Calculated properties

Q: What does HSE give for Sb on Si's site next to interstitial H in zinc-blende SiGe (space group F-43m) (an ordered alloy) (remark: Sb_Si–H_i(0) can rearrange into a lower defect; Sb_Si–H_i can rearrange into a lower defect; shallow levels aren't counted)?
A: The lowest stable q is 0 e.

Q: What does r²SCAN give for ScV2Ge (space group Cmcm)?
A: The maximum local moment m_max is 1.56 Bohr magnetons, the μ_0M_s is 0.00 T and the magnitude of the spin polarization at the Fermi level is 0.00 %.

As measured, AgSbF6 (KSbF6 type, cubic, Ia-3) has a density of 4.75 g/cm³ (pycnometry).
Task: estimate the r²SCAN result for silver hexafluoroantimonate (space group Fm-3m).
Answer: E_above_hull 19 meV per atom, energy of cohesion 3.54 eV per atom, theoretical density 3.54 g/cm³ and spin-orbit-corrected formation energy per atom -2.199 eV per atom

Task: estimate the r²SCAN result for Ca2NF (space group I41/amd).
Answer: NN Ca–N separation 2.36 Å and NN Ca–F separation 2.45 Å

Task: estimate the HSE result for Rb3TcF8 (space group P6_3mc).
Answer: computed VBM–CBM gap 3.92 eV

Experiment gives HfO2 (P21/c) a volume of 11.53 Å³/atom (diffraction).
Q: What does PBE0 give for hafnium oxide (space group Pnma)?
A: The cell volume per atom is 14.2 Å^3/atom.

Q: What does r²SCAN give for Zr3ZnIn2 (space group P4/mmm) (remark: metallic, and in good metals electrons carry most of the heat)?
A: The κel at 300 K from the Wiedemann–Franz relation is 23 W/(m K), the bulk-to-shear modulus ratio is 2.00, the speed of sound (longitudinal) is 4.74 km/s, the shear-wave speed cs is 2.60 km/s, the mean sound velocity vm is 2.90 km/s, the Debye temperature θD is 314 K and the minimal lattice thermal conductivity (k_min) is 0.73 W/(m K).

As measured, Ca3GeO (Imma) has an optical gap of 0.8 eV (from a Tauc plot for a direct gap, at room temperature, by diffuse reflectance, on a pressed powder).
Q: What does HSE03 give for Ca3GeO (space group Imma) (+2.25% biaxial strain in the (001) plane)?
A: The computed minimum direct band gap is 0.456 eV.

Task: estimate the PET-MAD-S 1.6+D3(BJ) (machine-learned potential) result for Mg2Cd3Se3Te2 (space group R3m) (-1.5% biaxial strain in the (10-10) plane).
Answer: cell volume per atom 29.4 Å^3/atom

Q: What does r2SCAN+rVV10 give for Tl4Zr6CCl18 (space group C2/m)?
A: The main component Vzz of the EFG tensor at Tl is -7.02 ×10²¹ V/m², the electric field gradient asymmetry η at the thallium nucleus is 0.98, the main component Vzz of the EFG tensor at C is 0.093 ×10²¹ V/m² and the electric field gradient asymmetry η at the carbon nucleus is 0.02.

Q: What does rev-vdW-DF2 give for ZrSnSe4 (space group P2/m)?
A: The theoretical density is 5.62 g/cm³, the energy above the lowest-energy combination of other phases is 90 meV per atom and the total density of states (TDOS) at EF is 0.28 per eV per atom.

Q: What does HSE give for KHg2ZnF8 (space group P-1)?
A: The computed Eg (one spin channel) is 4.10 eV.

Q: What does HSE give for Ca3V12O29(BO3) (space group P1)?
A: The computed VBM–CBM gap is 2.51 eV.

Q: What does r²SCAN give for Hf2Pt3Zn (space group P4mm)?
A: The cell volume per atom is 17.1 Å^3/atom.

Task: estimate the r²SCAN result for Ba2Ti7O16 (space group R-3).
Answer: number of electrons in occupied 5p states per Ba atom 5.8, occupied Ba 5p band center relative to the valence band maximum -9.91 eV, number of electrons in occupied 3d states per Ti atom 1.9, occupied Ti 3d band center relative to the valence band maximum -2.93 eV, number of electrons in occupied 2p states per O atom 4.9 and occupied O 2p band center relative to the valence band maximum -2.25 eV

Measurements on Si (Fd-3m) find a shear modulus of 66.2 GPa. Measurements on Si (phase not stated) find a Young's modulus of 160 GPa (polycrystal, microscale structure).
Task: estimate the r²SCAN result for silicon (space group C2/m).
Answer: shear modulus 62 GPa and Young's modulus 150 GPa

Q: What does r2SCAN+rVV10 give for C8H9NO2S (space group P-1)?
A: The 44 component of the elastic stiffness tensor in Voigt notation is 11.1 GPa, the 55 component of the elastic stiffness tensor in Voigt notation is 9.0 GPa, the 66 component of the elastic stiffness tensor in Voigt notation is 7.5 GPa, the 14 component of the elastic stiffness tensor in Voigt notation is -3.6 GPa, the 15 component of the elastic stiffness tensor in Voigt notation is 8.7 GPa and the 16 component of the elastic stiffness tensor in Voigt notation is 1.5 GPa.

Task: estimate the HSE result for Co4Pt5Cu (space group P4/mmm).
Answer: electronic DOS in a window of about ±0.2 eV centered on the Fermi energy 0.387 states/eV per atom, spin polarisation in the vicinity of the Fermi level -41.54 % and maximum local spin moment 2.375 Bohr magnetons

Task: estimate the r2SCAN+U result for Ba2MnSi2O7 (space group P-42_1m) (for T = 600 K).
Answer: upper cut-off frequency enclosing 50% of the integrated spectral thermal conductivity κ(ω) 42 1/cm and upper cut-off frequency enclosing 90% of the integrated spectral thermal conductivity κ(ω) 222 1/cm

Task: estimate the r2SCAN+rVV10 result for NiAl (110) in contact with corundum-structured Al2O3 (11−20) (remark: this method failed a lab check: a work of adhesion's change between two substrates).
Answer: reversible work per unit area to separate the interface into two free surfaces 1.42 J/m², min(W_sep, 2γ_metal) 1.42 J/m² and wetting angle 107 deg

Q: What does r²SCAN give for YScTe2 (space group R-3m)?
A: The ΔHf is -1.39 eV per atom.

Task: estimate the r²SCAN result for K2PtSe2 (space group Immm).
Answer: cell volume per atom 27.1 Å^3/atom

Q: What does r²SCAN give for the v_Co^0 defect in SrCoGe2 (space group R-3m) (32-atom cell, μi = μi(pure element))?
A: The formation energy is 0.52 eV.

Task: estimate the r2SCAN+rVV10 result for hexagonal NbN (10-10)/MgAl2O4 (100) (remark: this method failed a lab check: work of separation).
Answer: work per unit area to separate the interface into two free surfaces 1.04 J/m²

Task: estimate the r2SCAN+rVV10 result for C8H13I2NO (space group P2_1).
Answer: shear modulus 4.5 GPa, Young's modulus 11.9 GPa, Poisson ratio 0.32, theoretical density 2.25 g/cm³, modulus of hydrostatic compression 10.1 GPa and universal anisotropy index A^U 3.0

Task: estimate the r²SCAN result for Y2H3F (space group Pn-3m).
Answer: ΔHf -1.50 eV per atom

Task: estimate the HSE06 + spin-orbit coupling result for Hf2TiS6 (space group C2/m).
Answer: undoped Seebeck coefficient along the best-conducting direction at 600 K -649 μV K⁻¹, undoped Seebeck coefficient along the best-conducting direction at 900 K -350 μV K⁻¹, Seebeck coefficient α without doping (second most conductive axis, T = 600 K) 1022 μV K⁻¹, Seebeck coefficient α without doping (second most conductive axis, T = 900 K) 734 μV K⁻¹, Seebeck coeff. (intrinsic, 3rd most conductive direction, 600 K) 326 μV K⁻¹ and Seebeck coeff. (intrinsic, 3rd most conductive direction, 900 K) 263 μV K⁻¹

Q: What does r²SCAN give for amorphous TiBiNbOx (Ti:Bi:Nb = 76:12:12) (remark: a learned potential made the glass)?
A: The ε(0) is 32.5.

Q: What does r²SCAN give for barium hydride (space group P6_3/mmc)?
A: The 11 component of the elastic stiffness tensor in Voigt notation is 74.0 GPa, the 12 component of the elastic stiffness tensor in Voigt notation is 38.5 GPa, the 13 component of the elastic stiffness tensor in Voigt notation is 13.2 GPa, the 33 component of the elastic stiffness tensor in Voigt notation is 44.9 GPa and the 44 component of the elastic stiffness tensor in Voigt notation is 23.1 GPa.

Task: estimate the HSE result for PbCd2HgSe4 (space group Ama2).
Answer: theoretical density 6.212 g/cm³, average distance from each atom to its closest neighbor 2.705 Å, length of lattice vector a 8.988 Å, cell parameter along the b axis 8.978 Å and lattice constant c 12.57 Å

Q: What does r2SCAN+U give for NaCrF6 (space group Pnma) (remark: without LO-TO splitting)?
A: The highest optical phonon frequency at Γ is 776 1/cm.

Task: estimate the r2SCAN + spin-orbit coupling result for MnNi7 (space group Fm-3m).
Answer: spin-only saturation magnetization μ₀M_s 1.14 T